Formula	Symmetry	System	Theory	Remark	Result	experiment
LaY<sub>2</sub>Ir<sub>7</sub>Cu<sub>2</sub>	R-3m, no. 166	-	r2SCAN	-	E_above_hull 0.0 meV atom⁻¹; E<sub>coh</sub> 6.48 eV atom⁻¹; N(E<sub>F</sub>) 0.60 per eV per atom; bare electronic specific heat coefficient γ 17.0 mJ/(mol K²); theoretical density 14.34 g/cm³; E<sub>form</sub> (SOC) -0.667 eV atom⁻¹	-
BaPt<sub>2</sub>Ga<sub>5</sub>	Immm, no. 71	-	r2SCAN	-	E_above_hull 3 meV atom⁻¹; E<sub>coh</sub> 4.14 eV atom⁻¹; N(E<sub>F</sub>) 0.27 per eV per atom; bare electronic specific heat coefficient γ 5.12 mJ/(mol K²); theoretical density 9.13 g/cm³; E<sub>form</sub> (SOC) -0.685 eV atom⁻¹	-
Sc3Ga2Al4	C2/m	-	r2SCAN	-	E_above_hull 33 meV atom⁻¹; E<sub>coh</sub> 4.12 eV atom⁻¹; N(E<sub>F</sub>) 0.38 per eV per atom; bare electronic specific heat coefficient γ 7.92 mJ/(mol K²); theoretical density 3.94 g/cm³	-
NaCl	-	-	r²SCAN+rVV10, quasi-harmonic to first order, at constant pressure, with the electrons' part, if any	-	r2SCAN-calculated heat capacity Cp at room temperature 49.8 J/(mol K)	heat capacity 50.5 J/(mol K) (298.15 K, evaluated compilation)
Cu<sub>4</sub>MnSi<sub>2</sub>S<sub>7</sub>	C2, no. 5	-	r2SCAN	-	vibrational entropy at 50 K 43 J/(mol K); vibrational entropy at 100 K 127 J/(mol K); vibrational entropy at 200 K 280 J/(mol K); vibrational entropy at 298 K 395 J/(mol K); vibrational entropy at 600 K 622 J/(mol K); vibrational entropy at 1000 K 797 J/(mol K)	-
LaRhH6	R-3m	-	r2SCAN	-	lowest Γ-point phonon frequency excluding acoustic modes (imaginary reported as negative) 79.11 cm^-1; mean coefficient of linear thermal expansion at room temperature 11.12 10⁻⁶/K; linear thermal expansion coefficient perpendicular to the c axis at room temperature 14.97 10⁻⁶/K; linear thermal expansion coefficient parallel to the c axis at room temperature 3.419 10⁻⁶/K; Grüneisen parameter at room temperature 1.149; heat capacity at room temperature under constant pressure 91.20 J/(mol K)	-
Ti<sub>2</sub>CoGa<sub>3</sub>	P6<sub>3</sub>/mmc, no. 194	-	r2SCAN	-	E_above_hull 52 meV atom⁻¹; E<sub>coh</sub> 4.22 eV atom⁻¹; N(E<sub>F</sub>) 0.39 per eV per atom; bare electronic specific heat coefficient γ 5.58 mJ/(mol K²); theoretical density 7.01 g/cm³	-
Cu<sub>2</sub>CrS<sub>4</sub>	I-42m, no. 121	-	r²SCAN+rVV10	-	isochoric heat capacity C<sub>V</sub> at T = 50 K 35.7 J/(mol K); isochoric heat capacity C<sub>V</sub> at T = 100 K 79.1 J/(mol K); isochoric heat capacity C<sub>V</sub> at T = 200 K 130.9 J/(mol K); isochoric heat capacity C<sub>V</sub> at T = 298 K 151.2 J/(mol K); isochoric heat capacity C<sub>V</sub> at T = 600 K 168.0 J/(mol K); isochoric heat capacity C<sub>V</sub> at T = 1000 K 172.2 J/(mol K)	-
Fe<sub>5</sub>CoNi	R3m, no. 160	-	PBEsol+DMFT	-	electronic specific heat coefficient C<sub>el</sub>/T 58.268 mJ/(mol K²)	-
Pd5Cu2Ag5	C2/m	-	r2SCAN	-	E_above_hull 43 meV atom⁻¹; E<sub>coh</sub> 3.60 eV atom⁻¹; N(E<sub>F</sub>) 0.32 per eV per atom; bare electronic specific heat coefficient γ 9.1 mJ/(mol K²); theoretical density 10.82 g/cm³	-
Ti6WCo5	Cmmm	-	r2SCAN	-	E_above_hull 34 meV atom⁻¹; E<sub>coh</sub> 5.29 eV atom⁻¹; N(E<sub>F</sub>) 0.48 per eV per atom; bare electronic specific heat coefficient γ 13.4 mJ/(mol K²); theoretical density 7.70 g/cm³; E<sub>form</sub> (SOC) -0.311 eV atom⁻¹	-
amorphous AsTeSe (atomic ratio As:Te:Se = 37:17:46)	-	-	r²SCAN+rVV10	a learned potential made the glass	vibrational contribution to the entropy at room temperature 5.26 k_B per atom; zero-point vibrational energy (ZPVE) 24.3 meV atom⁻¹	-
Cr<sub>2</sub>AlC	R3m, no. 160	-	r2SCAN	-	E_above_hull 18 meV atom⁻¹; E<sub>coh</sub> 4.66 eV atom⁻¹; N(E<sub>F</sub>) 0.42 per eV per atom; bare electronic specific heat coefficient γ 4.00 mJ/(mol K²); theoretical density 5.28 g/cm³	Cr2AlC (MAX phase, P63/mmc): Sommerfeld coefficient 16.2 mJ/(mol K²) (low-temperature heat capacity); Cr2AlC (P63/mmc): density 5.17 g/cm³ (polycrystal, dense hot-pressed sample)
Pt<sub>2</sub>SnSe<sub>6</sub>	C2/m, no. 12	-	r²SCAN+rVV10	-	vibrational entropy at 50 K 34.2 J/(mol K); vibrational entropy at 100 K 106.2 J/(mol K); vibrational entropy at 200 K 228.6 J/(mol K); vibrational entropy at 298 K 311.4 J/(mol K); vibrational entropy at 600 K 463.5 J/(mol K); vibrational entropy at 1000 K 576.9 J/(mol K)	-
Ir<sub>3</sub>Ge<sub>4</sub>	C2/m, no. 12	-	r2SCAN	-	E_above_hull 53 meV atom⁻¹; E<sub>coh</sub> 5.56 eV atom⁻¹; N(E<sub>F</sub>) 0.43 per eV per atom; bare electronic specific heat coefficient γ 7.14 mJ/(mol K²); theoretical density 11.72 g/cm³; E<sub>form</sub> (SOC) -0.271 eV atom⁻¹	-
ZnGe13Si17P	Pm	-	r2SCAN	-	E_above_hull 41 meV atom⁻¹; E<sub>coh</sub> 4.19 eV atom⁻¹; N(E<sub>F</sub>) 0.12 per eV per atom; bare electronic specific heat coefficient γ 9.3 mJ/(mol K²); theoretical density 3.73 g/cm³	-
MnPt5Ga	P4/mmm	-	r2SCAN	-	E_above_hull 70 meV atom⁻¹; E<sub>coh</sub> 5.40 eV atom⁻¹; N(E<sub>F</sub>) 0.69 per eV per atom; bare electronic specific heat coefficient γ 11.34 mJ/(mol K²); theoretical density 16.6 g/cm³; E<sub>form</sub> (SOC) -0.440 eV atom⁻¹	-
Ir<sub>3</sub>Zn<sub>5</sub>	Cmmm, no. 65	-	r2SCAN	-	E_above_hull 49 meV atom⁻¹; E<sub>coh</sub> 3.82 eV atom⁻¹; N(E<sub>F</sub>) 0.35 per eV per atom; bare electronic specific heat coefficient γ 6.64 mJ/(mol K²); theoretical density 13.73 g/cm³; E<sub>form</sub> (SOC) -0.217 eV atom⁻¹	-
DyAl2	Fd-3m	-	r2SCAN	-	E_above_hull 0.0 meV atom⁻¹; N(E<sub>F</sub>) 0.69 per eV per atom; bare electronic specific heat coefficient γ 4.89 mJ/(mol K²); theoretical density 5.99 g/cm³	density 5.965 g/cm³ (X-ray density)
A15 Nb<sub>3</sub>Sn	Pm-3n, no. 223	-	r2SCAN	-	E_above_hull 0.0 meV atom⁻¹; E<sub>coh</sub> 5.87 eV atom⁻¹; N(E<sub>F</sub>) 1.38 per eV per atom; bare electronic specific heat coefficient γ 13.00 mJ/(mol K²); theoretical density 8.84 g/cm³; E<sub>form</sub> (SOC) -0.227 eV atom⁻¹	Sommerfeld coefficient 54 mJ/(mol K²) (sintered powder, in 52 kG field, extrapolated to 0 K), density 8.92 g/cm³; NbSn0.3333 (alloy, Pm-3n): formation enthalpy -21.59 kJ/mol (298 K, Knudsen effusion mass spectrometry at high temperature)
Ca2Rh3Mg	R-3m	-	PBEsol+DMFT	-	electronic specific heat coefficient C<sub>el</sub>/T 8.400 mJ/(mol K²)	-
Y<sub>2</sub>PtSb	Amm2, no. 38	-	r²SCAN+rVV10	-	E_above_hull 93 meV atom⁻¹; E<sub>coh</sub> 5.67 eV atom⁻¹; N(E<sub>F</sub>) 0.38 per eV per atom; bare electronic specific heat coefficient γ 3.64 mJ/(mol K²); theoretical density 8.34 g/cm³; E<sub>form</sub> (SOC) -1.254 eV atom⁻¹	-
Pd<sub>2</sub>Ni	I4/mmm, no. 139	ε_[001] = +2%, uniaxial	PBEsol+DMFT	-	electronic specific heat coefficient C<sub>el</sub>/T 33.33 mJ/(mol K²)	-
Sc<sub>2</sub>Ni<sub>4</sub>GaGe<sub>3</sub>	P-4m2, no. 115	-	r2SCAN	-	E_above_hull 51 meV atom⁻¹; E<sub>coh</sub> 4.72 eV atom⁻¹; N(E<sub>F</sub>) 0.55 per eV per atom; bare electronic specific heat coefficient γ 13.0 mJ/(mol K²); theoretical density 6.91 g/cm³	-
TaV<sub>2</sub>PtN	P4/mmm, no. 123	-	r2SCAN	-	E_above_hull 0.0 meV atom⁻¹; E<sub>coh</sub> 6.50 eV atom⁻¹; N(E<sub>F</sub>) 0.35 per eV per atom; bare electronic specific heat coefficient γ 4.10 mJ/(mol K²); theoretical density 12.34 g/cm³; E<sub>form</sub> (SOC) -0.943 eV atom⁻¹	-
CeNiNpS<sub>4</sub>	P2<sub>1</sub>/m, no. 11	-	r2SCAN	-	E_above_hull 79 meV atom⁻¹; E<sub>coh</sub> 5.26 eV atom⁻¹; N(E<sub>F</sub>) 0.34 per eV per atom; bare electronic specific heat coefficient γ 5.67 mJ/(mol K²); theoretical density 6.57 g/cm³; E<sub>form</sub> (SOC) -1.693 eV atom⁻¹	-
Sc<sub>2</sub>RhZn<sub>3</sub>	R-3m, no. 166	-	PBEsol+DMFT	-	electronic specific heat coefficient C<sub>el</sub>/T 11.478 mJ/(mol K²)	-
HfGe	Fm-3m, no. 225	-	r2SCAN	-	mean coefficient of linear thermal expansion at room temperature 7.654 10⁻⁶/K; Grüneisen parameter at room temperature 1.435; heat capacity at room temperature under constant pressure 48.02 J/(mol K); standard entropy at 298.15 K 69.40 J/(mol K)	-
LuHf2ZrN5	Cmcm	-	r²SCAN, harmonic, at constant volume	-	harmonic phonon specific heat C<sub>ph</sub> at 298 K using the r2SCAN functional 171.9 J/(mol K)	-
ZnPt<sub>2</sub>Se<sub>3</sub>	P-3m1, no. 164	-	r2SCAN	-	E_above_hull 102 meV atom⁻¹; E<sub>coh</sub> 3.85 eV atom⁻¹; N(E<sub>F</sub>) 0.10 per eV per atom; bare electronic specific heat coefficient γ 1.38 mJ/(mol K²); theoretical density 9.69 g/cm³; E<sub>form</sub> (SOC) -0.428 eV atom⁻¹	-
AgNi<sub>2</sub>Cl<sub>6</sub>	P-31m, no. 162	-	r²SCAN+U	-	E_above_hull 57 meV atom⁻¹; N(E<sub>F</sub>) 0.39 per eV per atom; bare electronic specific heat coefficient γ 8.37 mJ/(mol K²); theoretical density 3.93 g/cm³	-
Pb2BeSi2O7	P-421m	-	a learned potential, harmonic, on a structure that the potential relaxed and DFT didn't	-	first phononic band gap edge ratio from a machine-learned interatomic potential (upper/lower, 1 when there is no gap) 1.14; E<sub>ZP</sub> (ML potential) 81.9 meV atom⁻¹; vibrational entropy at 298 K from a machine-learning potential 234 J/(mol K)	-